- Sr2CaNpN4 [Fmm2]: DFT (r2SCAN) energy above the convex hull 36 meV/atom, atomisation energy per atom 4.88 eV per atom, crystallographic density D_x 6.44 g cm⁻³, ΔH_f (incl. SOC) -1.245 eV per atom
- Li2MgZnAs2 [P-4m2]: DFT (r2SCAN) energy above the convex hull 17 meV/atom, atomisation energy per atom 2.76 eV per atom, crystallographic density D_x 3.82 g cm⁻³
- NaBaNiH3 [P63/mmc]: DFT (r2SCAN) energy above the convex hull 43 meV/atom, atomisation energy per atom 2.83 eV per atom, crystallographic density D_x 4.26 g cm⁻³
- Cu3POSe3 [Cm]: DFT (r2SCAN) energy above the convex hull 122 meV/atom, atomisation energy per atom 3.60 eV per atom, crystallographic density D_x 5.22 g cm⁻³
- LiMo3O4(PO4)3 [P-1]: r2SCAN+U energy above the convex hull 15 meV/atom, crystallographic density D_x 3.62 g cm⁻³
- CdGaBrCl4 [C2/m]: r2SCAN+rVV10 energy above the convex hull 94 meV/atom, atomisation energy per atom 2.82 eV per atom, crystallographic density D_x 2.83 g cm⁻³
- TlNiRuCl6 [P312]: r2SCAN+U+rVV10 energy above the convex hull 56 meV/atom, crystallographic density D_x 4.13 g cm⁻³, ΔH_f (incl. SOC) -0.885 eV per atom
- C11H11FO2 [P21]: r2SCAN+rVV10 energy above the convex hull 254 meV/atom, atomisation energy per atom 4.91 eV per atom, crystallographic density D_x 1.52 g cm⁻³
- LaSe2F [C2/m]: DFT (r2SCAN) energy above the convex hull 74 meV/atom, atomisation energy per atom 4.91 eV per atom, crystallographic density D_x 5.72 g cm⁻³
- silver pyrotungstate [C2/m]: DFT (r2SCAN) energy above the convex hull 66 meV/atom, atomisation energy per atom 5.46 eV per atom, crystallographic density D_x 6.61 g cm⁻³, ΔH_f (incl. SOC) -1.667 eV per atom
- ThAs8O18 [C2/c]: DFT (r2SCAN) energy above the convex hull 0.0 meV/atom, atomisation energy per atom 4.59 eV per atom, crystallographic density D_x 4.49 g cm⁻³, ΔH_f (incl. SOC) -1.621 eV per atom
- CsPtAtO6 [P312]: DFT (r2SCAN) energy above the convex hull 73 meV/atom, crystallographic density D_x 6.22 g cm⁻³, ΔH_f (incl. SOC) -0.618 eV per atom
- C17H13NO3 [P-1]: r2SCAN+rVV10 energy above the convex hull 192 meV/atom, atomisation energy per atom 5.31 eV per atom, crystallographic density D_x 1.51 g cm⁻³
- RbAc2NpO6(O2) [P2/m]: DFT (r2SCAN) energy above the convex hull 81 meV/atom, atomisation energy per atom 5.70 eV per atom, crystallographic density D_x 7.36 g cm⁻³, ΔH_f (incl. SOC) -2.825 eV per atom
- Ba4PN [P2/m]: r2SCAN+rVV10 energy above the convex hull 81 meV/atom, atomisation energy per atom 3.64 eV per atom, crystallographic density D_x 3.92 g cm⁻³
- Rb4LaNp3O12 [Im-3m]: DFT (r2SCAN) energy above the convex hull 23 meV/atom, atomisation energy per atom 5.66 eV per atom, crystallographic density D_x 6.93 g cm⁻³, ΔH_f (incl. SOC) -2.987 eV per atom
- Ga2AmCl8 [P2/c]: r2SCAN+rVV10 energy above the convex hull 0.0 meV/atom, atomisation energy per atom 3.48 eV per atom, crystallographic density D_x 3.73 g cm⁻³, ΔH_f (incl. SOC) -1.717 eV per atom
- phenakite-type beryllium phosphorus nitride: DFT (r2SCAN) energy above the convex hull 0.0 meV/atom, atomisation energy per atom 5.10 eV per atom, crystallographic density D_x 3.25 g cm⁻³
- Ba3Ho4O9 [R32]: DFT (r2SCAN) (remark: 4f levels left out) energy above the convex hull 24 meV/atom, crystallographic density D_x 7.52 g cm⁻³
- K2TcBrCl5 [I4mm]: r2SCAN+rVV10 energy above the convex hull 5 meV/atom, atomisation energy per atom 3.47 eV per atom, crystallographic density D_x 3.03 g cm⁻³
- LiInGaCl5 [C2/c]: r2SCAN+rVV10 energy above the convex hull 34 meV/atom, atomisation energy per atom 3.21 eV per atom, crystallographic density D_x 2.93 g cm⁻³
- Rb2SbO(OH)5 [P-1]: DFT (r2SCAN) energy above the convex hull 0.0 meV/atom, atomisation energy per atom 3.77 eV per atom, crystallographic density D_x 3.94 g cm⁻³, ΔH_f (incl. SOC) -1.423 eV per atom
- Li2CuSiS4 [Pmn21]: DFT (r2SCAN) energy above the convex hull 69 meV/atom, atomisation energy per atom 3.86 eV per atom, crystallographic density D_x 2.55 g cm⁻³
- Sr2AlH7 [C2/c]: DFT (r2SCAN) energy above the convex hull 0.0 meV/atom, atomisation energy per atom 2.86 eV per atom, crystallographic density D_x 2.91 g cm⁻³
- pyrite-type ruthenium ditelluride: DFT (r2SCAN) energy above the convex hull 11 meV/atom, atomisation energy per atom 4.00 eV per atom, crystallographic density D_x 8.85 g cm⁻³, ΔH_f (incl. SOC) -0.375 eV per atom; vs lab value: density 9.066 g/cm³ (pyrite), formation enthalpy -121.1 kJ/mol (powder, 298.15 K, Knudsen effusion mass spectrometry at 860-1030 K)
- CaZnAsCl [R-3m]: r2SCAN+rVV10 energy above the convex hull 17 meV/atom, atomisation energy per atom 3.60 eV per atom, crystallographic density D_x 3.89 g cm⁻³
- MnUI6 [P-31m]: r2SCAN+U+rVV10 energy above the convex hull 3 meV/atom, crystallographic density D_x 5.35 g cm⁻³, ΔH_f (incl. SOC) -0.962 eV per atom
- CsMnICl2 [R-3m]: r2SCAN+U+rVV10 energy above the convex hull 53 meV/atom, crystallographic density D_x 3.84 g cm⁻³, ΔH_f (incl. SOC) -1.682 eV per atom
- V2Br3Cl3 [P1]: r2SCAN+U+rVV10 energy above the convex hull 37 meV/atom, crystallographic density D_x 3.54 g cm⁻³
- NHS2O4F2 [P21]: r2SCAN+rVV10 energy above the convex hull 75 meV/atom, atomisation energy per atom 3.84 eV per atom, crystallographic density D_x 2.39 g cm⁻³
- Li3Ce2TiSe6 [C2/m]: DFT (r2SCAN) energy above the convex hull 41 meV/atom, atomisation energy per atom 4.43 eV per atom, crystallographic density D_x 4.78 g cm⁻³
- YCrBr6 [C2]: r2SCAN+U+rVV10 energy above the convex hull 22 meV/atom, crystallographic density D_x 4.24 g cm⁻³